{"formula": "tetragonal K2TlVSe4", "sg": "I-42m, #121", "xc": "DFT-PBEsol", "V/N [Å³ per atom]": 29}
{"formula": "Fe6Co", "sg": "I4/mmm", "xc": "DFT-r2SCAN", "V/N [Å³ per atom]": 12}
{"formula": "Ni6Rh5Cu", "sg": "Cmmm", "xc": "DFT-r2SCAN", "V/N [Å³ per atom]": 12}
{"formula": "tetragonal Ba2Pt4InBi3", "sg": "P-4m2, #115", "xc": "r2SCAN+rVV10", "V/N [Å³ per atom]": 26}
{"formula": "Pt2Ni3Sn4", "sg": "P3m1", "xc": "r2SCAN-L", "V/N [Å³ per atom]": 18}
{"formula": "tetragonal La2CoN2", "sg": "I4/mmm, #139", "xc": "DFT-r2SCAN", "V/N [Å³ per atom]": 17}
{"formula": "TlMnFe2Cl8", "sg": "P1", "xc": "r2SCAN+U+rVV10", "V/N [Å³ per atom]": 26}
{"formula": "GdVO4", "sg": "I41/amd", "xc": "DFT-PBEsol", "V/N [Å³ per atom]": 14, "experimental value": "volume = 13.63 Å³/atom (diffraction)"}
{"formula": "Ga5N2P3", "sg": "R3m", "xc": "r2SCAN+D3(BJ)", "V/N [Å³ per atom]": 16}
{"formula": "rhombohedral Ta6Zn7", "sg": "R-3m, #166", "xc": "DFT-r2SCAN", "V/N [Å³ per atom]": 15}
{"formula": "orthorhombic Ba2CrSe4", "sg": "Pnma, #62", "xc": "r2SCAN+rVV10", "V/N [Å³ per atom]": 29}
{"formula": "orthorhombic PuFeAl2", "sg": "Cmcm, #63", "xc": "DFT-r2SCAN", "V/N [Å³ per atom]": 17}